Simulation summary

* antifluorite Li2Se (Fm-3m), at 3 GPa: PBE+D3 hole mass (harmonic mean over directions) 0.545 m_e
* Pd2TiBO5 (P4/nmm), no spin: r2SCAN meta-GGA density 6.26 g/cm³, cohesive energy 5.41 eV/atom, states at Fermi level 0.507 per eV per atom
* Ti2SrBaO6 (Imm2), biaxially strained by -0.75% in the (001) plane: DFT (PBEsol) lattice constant a 5.538 Å, lattice constant b 7.785 Å, lattice constant c 5.621 Å, density 5.710 g/cm³, mean distance to the nearest neighbour 2.059 Å, shortest distance from Ba to its first shell of neighbours 2.740 Å
* Zn3Hf (I4/mmm), same cell size and shape as HfAl3: r2SCAN meta-GGA density of states within about 0.2 eV of the Fermi level 0.820 states/eV per atom, mean Fermi velocity 4.768 10⁵ m/s, Drude plasma energy (mean over directions) 6.222 eV, Drude plasma energy (in the basal plane) 6.004 eV, Drude plasma energy (along c) 6.637 eV, resistivity times mean free path, ρλ (mean over directions) 7.782 10⁻¹⁶ Ω m²
* NiKSe2 (R-3m): r2SCAN+rVV10 volume 21.9 Å³/atom
* Cu2PtNi (I4/mmm): DFT (PBEsol) phonon-limited resistivity at 300 K 6.8 μΩ cm
* ScRhLi2O4 (P-3m1), under 5 GPa pressure: rev-vdW-DF2 calculated band gap 1.01 eV
* Cs2CuScI6 (Fm-3m): r2SCAN+rVV10 mean electron mass 0.63 m_e
* SnIn2Ag9 (P2/m), point defect Sn(i)[0], simulation box of 24 atoms: DFT (PBEsol) largest shift of a host atom 1.414 Å
* ThBi (Pm-3m): DFT-LDA density 12.73 g/cm³, states at Fermi level 1.15 per eV per atom
* In (I4/mmm), [001], [100] shear strain component = +4.5%: PW91 density of states within about 0.2 eV of the Fermi level 0.459 states/eV per atom, mean Fermi velocity 14.18 10⁵ m/s, energy relative to the unstrained cell 1.060 meV/atom, shear stress 0.329 GPa
* NaSbN2 (R-3m): r2SCAN meta-GGA bulk modulus 115 GPa
* NbHfP (Pnma): r2SCAN meta-GGA density 10.00 g/cm³, energy above competing phases -105 meV/atom, cohesive energy 6.52 eV/atom, states at Fermi level 0.45 per eV per atom
* Bi2Pt (P-3m1), initialized in the P-3m1 phase: r2SCAN meta-GGA calculated band gap 0.00 eV; vs experiment: Bi2Pt (Pa-3): band gap 0 eV (a metal, no gap)
* TaCsSeF4 (P4/m): r2SCAN+rVV10 net moment 0.00 μB/atom
* NaCl-type SrS: GW (G₀W₀@PBE) calculated band gap 4.05 eV; vs experiment: band gap 4.3 eV (rock salt, indirect)
* IrRuF6 (R-3): r2SCAN meta-GGA shear modulus 31 GPa, Young's modulus 79 GPa
* TiPBr (P3m1), sheet, 3 layers: r2SCAN+D3(BJ) cleavage energy 0.44 J/m2
* In4Hg3Gd (I4/mmm): r2SCAN meta-GGA largest atomic moment 7.24 μB, magnetisation 0.00 T, size of the spin polarisation at Fermi level 0.0 %, lead of parallel spins over the best other order -12 meV per magnetic atom
* WMnO4 (I41md): DFT (PBEsol) net moment 0.00 μB/atom
* B2 AgMg: MS2 density of states within about 0.4 eV of the Fermi level 0.281 states/eV per atom
* ReNb (Pm-3m): PBEsol with the coupling to phonons Sommerfeld coefficient γ 1.35 mJ/(mol K²)
* CrNa2KF6 (Fm-3m): r2SCAN+U density 2.59 g/cm³
* Ga2HgTe2Br4 (P2/m): r2SCAN+rVV10 calculated least direct gap 2.13 eV
* GaCu (P213): r2SCAN meta-GGA density 8.13 g/cm³, energy above competing phases 94 meV/atom, cohesive energy 3.39 eV/atom, states at Fermi level 0.16 per eV per atom
* Co2MgSc2 (P4/mbm): DFT (PBE) volume 16.8 Å³/atom
* PbSnTeSe (R3m): r2SCAN+rVV10 density 7.29 g/cm³, energy above competing phases 26 meV/atom, cohesive energy 3.40 eV/atom
* NbZr11K2Te8 (Amm2): r2SCAN meta-GGA density 6.33 g/cm³, energy above competing phases 41 meV/atom, cohesive energy 4.86 eV/atom, states at Fermi level 0.54 per eV per atom
* cubic Ag2O (Pn-3m): DFT (PBE) net moment 0.00 μB/atom
* CuRuW2 (I4/mmm), same cell size and shape as Ta2RuCu: revPBE density of states within about 0.2 eV of the Fermi level 0.965 states/eV per atom, mean Fermi velocity 3.354 10⁵ m/s
* CrMn2BrCl5 (Cm): a test of r2SCAN+U+rVV10's magnetic order (no splitting calculated) mean altermagnetic splitting in HSE06 0.000 eV
* Rh6KSb4 (P-6m2): r2SCAN meta-GGA net moment 0.00 μB/atom